rhombohedral CaIn2As2 (R-3m) was studied in r2SCAN+rVV10, where its density equals 5.26 g/cm3, its energy above the convex hull of competing phases equals -49 meV atom⁻¹ and its cohesive energy of the solid equals 3.49 eV/atom. KN3 (R-3m) was studied in DFT (PBEsol), where its C13 equals 16.28 GPa, its C33 equals 50.52 GPa, its C44 equals 2.93 GPa, its VRH Poisson's ratio equals 0.381, its polycrystalline longitudinal sound velocity equals 3.826 km/s and its polycrystalline shear wave velocity equals 1.681 km/s. Within r2SCAN+U, orthorhombic CaLaCoO4 (Cmmm) is found to have a volume of 12.1 Å³ per atom. Within r2SCAN+rVV10, trigonal CdSb2S3Br2 (P-3m1) is found to have a magnetic moment of 0.00 μB per atom. diamond (C) (+1.6% uniaxial strain along [001]) was studied in PBE0, where its calculated band-gap energy equals 5.80 eV. When unstrained C (diamond, Fd-3m) is measured, the band gap is 5.5 eV. Within PET-OMat-S (machine-learned potential), trigonal Ag2CuAl (P3m1) (remark: without LO-TO splitting) is found to have a highest-frequency Γ mode without LO–TO splitting of 288 cm^-1. BeBrCl (Cmmm) was studied in r2SCAN+rVV10, where its static dielectric constant κ equals 4.1. Lu3TiH8 (Pm-3m) was studied in PET-OMAD-S (machine-learned potential), where its bulk modulus B0 equals 158 GPa. zinc blende ZnS (F-43m) was studied in DFT (PBE) (remark: without LO-TO splitting), where its highest-frequency Γ mode without LO–TO splitting equals 263 cm^-1. Experimentally, it has a highest zone-centre phonon of 276.9 cm⁻¹ (inelastic neutron scattering at room temperature). zinc-blende AlP (F-43m) (-1.6% biaxial strain in the (110) plane) was studied in DFT-LDA, where its lowest zone-centre optic mode frequency (negative when imaginary) equals 453.1 cm^-1. orthorhombic Ag3O2 (Immm) was studied in DFT (PBEsol), where its formation energy per atom equals -0.02 eV/atom. HfPt3S8 (C2/m) (on the lattice of HfPt3Se8) was studied in hybrid DFT (HSE06), where its calculated lowest direct bandgap equals 1.761 eV. Within DFT (r2SCAN), orthorhombic Hf2IrGe (Pmc21) is found to have a lowest Drude plasma frequency in any crystal direction of 2.16 eV, an intraband plasma frequency maximised over crystal directions of 3.70 eV, a Fermi velocity (RMS average) of 3.85 10⁵ m/s, a ρ0λ of 26.6 10⁻¹⁶ Ω m², a resistivity × electron MFP, best axis of 16.7 10⁻¹⁶ Ω m² and a resistivity–mean free path product along the least favorable axis of 39.1 10⁻¹⁶ Ω m². Within DFT (PBEsol), rock salt NbC (+1.5% uniaxial strain along [001], other dimensions held) is found to have a mean distance to the closest neighbouring atom of 2.225 angstrom, a smallest first-neighbour distance of niobium of 2.225 angstrom and a longest Nb bond length in the first coordination shell of 2.258 angstrom. Within rev-vdW-DF2, orthorhombic In(NO2)Cl2 (Imm2) is found to have a volume of 19.9 Å³ per atom. Cs2Po (P-62m) was studied in r2SCAN+rVV10, where its magnetic moment equals 0.00 μB per atom. PtUO4 (C2/m) (temperature: 600, doping: 20) was studied in DFT (r2SCAN), where its inertial (conductivity) effective mass at 600 K with 10²⁰ electrons/cm³ equals 11.60 mₑ, its Fermi surface complexity factor at 600 K for an electron concentration of 10²⁰ cm⁻³ equals 0.5, its doping-optimised n-type power factor along the most favourable axis at 600 K for a 10 fs scattering time equals 31.2 μW/(cm K²), its inertial (conductivity) effective mass at 600 K with 10²⁰ holes/cm³ equals 1.73 mₑ, its complexity factor Nv*K* at a hole doping level of 10²⁰ cm⁻³ and T = 600 K equals 2.9 and its maximum p-type power factor along the best axis at 600 K (τ = 10 fs) equals 81.0 μW/(cm K²). trigonal Ta3WC2 (P3m1) was studied in PET-MAD-S 1.6 (machine-learned potential), where its formation energy per atom equals -0.56 eV/atom. rhombohedral Mg2Pd5CdBi2 (R3m) was studied in a learned potential, quasi-harmonic to first order, on a structure that the potential relaxed and DFT didn't, where its MLIP-predicted CLTE at T = 300 K, averaged over the three axes equals 19.3 10⁻⁶/K, its Grüneisen parameter γ at 300 K (MLIP) equals 2.82, its thermal pressure coefficient at 300 K from a machine-learning potential equals 6.48 MPa/K, its axial thermal expansivity along a at T = 300 K using a machine-learned force field equals 18.4 10⁻⁶/K, its b-axis CTE at 300 K (ML potential) equals 18.4 10⁻⁶/K and its MLIP-predicted c-axis CTE at 300 K equals 21.2 10⁻⁶/K. cubic Ac2BiAs (Fd-3m) was studied in r2SCAN+rVV10, where its calculated band-gap energy equals 0.00 eV. Within DFT (PBEsol), cubic Li2RhGa (F-43m) is found to have a volume of 12.9 Å³ per atom. In the lab, it shows a volume of 13.72 Å³/atom (diffraction). Within DFT (r2SCAN), orthorhombic Sr2Ni2O5 (Pbam) is found to have a formation energy per atom of -1.96 eV/atom. cubic CaMn3C4 (P-43m) was studied in DFT (r2SCAN), where its magnetic moment equals 0.88 μB per atom. The (001) surface of CsPt5GaBi2 (P4/mmm) was studied in r2SCAN+rVV10, where its electron work function equals 1.74 eV.